DFT results

r2SCAN predicts that orthorhombic LuTc4Ge2 (space group Cmmm) has a unscreened plasma energy of free electrons of 3.82 eV, a least unscreened plasma energy over polarisations of 2.22 eV, a lowest plasmon of 15.38 eV, a sunlight absorbed by an opaque piece of 46 %, a daylight through a 10 nm film of 19 % and a width of hyperbolic range of 0.00 eV.
HSE06 predicts that tetragonal Mg2ZnMoN4 (space group I-42m) has a computed band gap of 2.75 eV.
r²SCAN with HSE06 band edges predicts that YIr2/α-Ga2O3(0001) (remark: this method failed its lab check) has an electron barrier of 0.59 eV and a hole barrier of 4.04 eV.
r²SCAN+rVV10 gives InAlSe2 (space group C2/c) an energy above hull of 43 meV/atom, a cohesive energy of 3.74 eV/atom and a density of 4.76 g/cm³.
r2SCAN gives tetragonal La2Pd3Ga4Al (space group P-4m2) a colour CIELAB (L*) of 79, a colour CIELAB (a*) of 0.00, a colour CIELAB (b*) of 7 and a colour CIELAB (C*) of 7.
r²SCAN+rVV10 gives orthorhombic AgC6F5 (space group Cmcm) a density of 3.03 g/cm³, an energy above competing phases of 391 meV/atom and a cohesive energy of 5.16 eV/atom.
r²SCAN+rVV10 gives monoclinic PtSbS4 (space group C2/m) a unscreened plasma energy of free electrons of 2.02 eV, a least unscreened plasma energy over polarisations of 1.37 eV, a lowest plasmon of 20.44 eV, a sunlight absorbed by an opaque piece of 66 %, a daylight through a 10 nm film of 44 % and a width of hyperbolic range of 0.00 eV.
r²SCAN, against HSE06's band edges gives hydrogen at an interstitial site in tetragonal CuBe2InTe4 (space group I-42m) a defect's donor level, below the conduction-band bottom of 0.98 eV, a defect's acceptor level, above the valence-band top of 0.59 eV, a defect's deepest level, from the nearer band edge of 0.59 eV and a formation energy of interstitial H⁺ at the valence-band top of 1.41 eV.
r²SCAN+rVV10 predicts that monoclinic CsGeI3 (space group C2/m) has a mean Bader charge (Cs) of 0.85 e, a mean Bader charge (Ge) of 0.75 e and a mean Bader charge (I) of -0.53 e.
r2SCAN gives monoclinic La10Al4Ge11 (space group C2/m) a mean Bader basin volume (La) of 24.0 Å³, a mean Bader basin volume (Al) of 19.3 Å³ and a mean Bader basin volume (Ge) of 27.4 Å³.
r²SCAN+rVV10 predicts that orthorhombic NaAuPo (space group Pnma) has an energy of formation of -0.43 eV per atom.
r2SCAN predicts that Bi2MoO6 (space group Cmce) has a volume of 13.4 Å³ per atom. As measured, Bi2MoO6 (Pca21) has a volume of 13.62 Å³/atom (diffraction).